First-principles data

formula, space group, case, theory, remark, result, measured
Ga3In4N7, "R3m, rhombohedral", "neutral vacancy on the N sublattice (V(N)) (site 5 of 7), 42-atom host supercell, chemical potentials taken from the elemental phases", vdW-DF2, doubtful: it includes the strain energy of another functional's geometry, E_form 0.64 eV, -
SrLi2Na2P2, "R-3m, rhombohedral", -, DFT-r2SCAN, -, "wavenumber of the lowest-lying optical phonon at the Brillouin zone centre (negative if imaginary) 104.3 cm-1; relative permittivity ε_r (electronic contribution, averaged over directions) 6.383; long-wavelength index of refraction (isotropic average) 2.527", -
PbKBr3, "Cmcm, orthorhombic", -, DFT-r2SCAN, -, ΔE_f -1.57 eV atom⁻¹, -
C10H20Cl3NbO2, "P-1, triclinic", -, r2SCAN+rVV10, -, number of electrons in occupied 4d states per Nb atom 3.2; band center ε_4d − E_VBM of occupied Nb states -2.52 eV; number of electrons in occupied 1s states per H atom 0.7; band center ε_1s − E_VBM of occupied H states -5.21 eV; number of electrons in occupied 2p states per C atom 3.0; band center ε_2p − E_VBM of occupied C states -5.02 eV, -
MgS2C2O6F6, R-3, -, HSE06+D3, -, unit-cell parameter a 5.019 Å; unit-cell edge length c 30.70 Å; density 2.397 g/cm^3; average nearest-neighbor distance ⟨d_NN⟩ 1.423 Å; average layer-to-layer distance 10.23 Å, "a = 5.049, c = 31.033 Å (synchrotron X-ray powder diffraction)"
c-ZrO2, -, -, DFT-r2SCAN, -, convex hull distance ΔE_hull 56 meV/atom; atomisation energy per atom 7.48 eV atom⁻¹; density 6.21 g/cm^3, "density 6.09 g/cm³ (cubic, approximate); ZrO2 (phase not stated): cohesive energy 7.573 eV per atom (heats of formation)"
Ru5Ti4Y, "P4/mmm, tetragonal", -, DFT-r2SCAN, -, electronic density of states at the Fermi level N(E_F) 0.27 per eV per atom, -
high-temperature monoclinic BiPO4, -, -, DFT-HSE06, -, calculated smallest valence-to-conduction band separation at the same k-point 5.58 eV; calculated band gap with SOC 4.65 eV; calculated smallest direct gap including spin–orbit coupling (SOC) 4.76 eV, "optical gap 4.2 eV (from a Tauc plot for an indirect gap, at an unstated temperature, by diffuse reflectance, on a powder)"
Fe2OF3, Amm2, -, r2SCAN+U, -, electron effective mass for density of states calculations 11 mₑ; effective conduction band density of states (300 K) 9.5e+20 cm⁻³; energy difference from the first conduction band to the next with the same spin 0.04 eV; energy separation to the opposite-spin conduction band minimum 2.32 eV; effective mass of a hole (m*_h) 7.7 mₑ; hole density-of-states effective mass 15 mₑ, -
VSrCsF6, "Imma, orthorhombic", -, r2SCAN+U, -, magnitude of the Sr quadrupole coupling constant 62.0 MHz; highest Sr NQR frequency 9.62 MHz; V_zz(V) -6.55 ×10²¹ V/m²; quadrupole asymmetry parameter for vanadium 0.09; magnitude of the V quadrupole coupling constant 8.23 MHz; highest V NQR frequency 1.76 MHz, -
Al7Cu5Hf, "Imm2, orthorhombic", -, DFT-r2SCAN, -, shear modulus 82.2 GPa; Young modulus 204 GPa; Poisson's ratio σ 0.24; density 6.23 g/cm^3; B 132 GPa; universal anisotropy index A^U 0.05, -
ScLu3O6, "R-3, rhombohedral", "vacancy on the O sublattice (V(O)), crystallographic site 18f, atomic coordinates (0.03, 0.21, 0.4)", r2SCAN with HSE06 band edges, -, no. of unpaired e⁻ (charge +2) 0.00; no. of unpaired e⁻ (charge +1) 1; no. of unpaired e⁻ (charge 0) 0.00; no. of unpaired e⁻ (charge -1) 1, -
AlGaS3, "Cc, monoclinic", -, DFT-r2SCAN, -, "square of the largest thickness-shear coupling factor k 1.4 %; maximum effective transverse piezoelectric coefficient e_31,f 0.27 C/m²; energy harvesting figure of merit in the optimum orientation 0.77 GPa", -
Bi2Sr2O7, "Imma, orthorhombic", -, DFT-r2SCAN, -, elastic stiffness constant C11 224 GPa; elastic stiffness constant C12 88.0 GPa; elastic stiffness constant C13 60.8 GPa; elastic stiffness constant C22 185 GPa; elastic stiffness constant C23 77.0 GPa; elastic stiffness constant C33 198 GPa, -
CaZn9Si2, I41/amd, -, linear response in PBEsol, -, EPC constant λ 0.78, -
MoMgSc2, "Pmmm, orthorhombic", -, DFT-r2SCAN, -, number of electrons in occupied 3d states per Sc atom 1.9; E_F-referenced center of mass of the occupied Sc 3d partial DOS -1.18 eV; number of electrons in occupied 4d states per Mo atom 5.6; E_F-referenced center of mass of the occupied Mo 4d partial DOS -1.27 eV, -